First-principles data

1. orthorhombic Mg2Pd5Zn (space group No. 55): r2SCAN V/N 15 Å^3/atom
2. monoclinic C15H18O2S (space group No. 4): r2SCAN+rVV10 V/N 9 Å^3/atom
3. rhombohedral Zn3Al2S5Se (space group No. 146): r2SCAN V/N 21 Å^3/atom
4. monoclinic Pb7S5Se2 (space group No. 12): PET-MAD-S 1.6 (machine-learned potential) V/N 28 Å^3/atom
5. orthorhombic RaAu2F6 (space group No. 71): HSE06 V/N 19 Å^3/atom
6. 6H-B phase of Ba3NiSb2O9: r2SCAN+D4 V/N 14 Å^3/atom [measured: volume = 14.15 Å³/atom (diffraction)]
7. tetragonal CBrN (space group No. 129), at 0.5 GPa: PET-OMAD-S+D3(BJ) (machine-learned potential) V/N 20 Å^3/atom
8. orthorhombic LiScVO4 (space group No. 74): r2SCAN V/N 11 Å^3/atom
9. V2Cr4Si5 (space group Ibam): r2SCAN V/N 12 Å^3/atom
10. orthorhombic La2Au4Zn5 (space group No. 69): r2SCAN V/N 20 Å^3/atom
11. tetragonal PuPd2Au4 (space group No. 139): r2SCAN V/N 19 Å^3/atom
12. trigonal CsSc3Th2Se6 (space group No. 164): r2SCAN V/N 25 Å^3/atom
13. rhombohedral NbTiCN (space group No. 160), at 7.5 GPa: optB88-vdW V/N 10 Å^3/atom
14. orthorhombic Ta2Nb10RuAu3 (space group No. 47): r2SCAN V/N 18 Å^3/atom
15. 1T-TiS2: r2SCAN+D3(BJ) V/N 19 Å^3/atom [measured: volume = 18.96 Å³/atom (diffraction)]
16. rhombohedral V3N2 (space group No. 167): r2SCAN V/N 10 Å^3/atom
17. rhombohedral LiSbF6 (space group No. 148): r2SCAN V/N 13 Å^3/atom
18. tetragonal AgGa2Se4 (space group No. 111): r2SCAN+rVV10 V/N 25 Å^3/atom
19. Y3Sc4S8 (space group C2/m): r2SCAN V/N 20 Å^3/atom
20. K3LiMn2Cl9 (space group P-3m1): r2SCAN+U V/N 24 Å^3/atom
21. monoclinic Pt2Au2IrO5 (space group No. 6): r2SCAN V/N 12 Å^3/atom
22. monoclinic Cu3O2(BO3) (space group No. 14): r2SCAN+U V/N 10 Å^3/atom
23. orthorhombic CsSnBr3 (space group No. 62): HSE06 V/N 39 Å^3/atom
24. monoclinic Ca3Sc2TaN6 (space group No. 12): r2SCAN V/N 13 Å^3/atom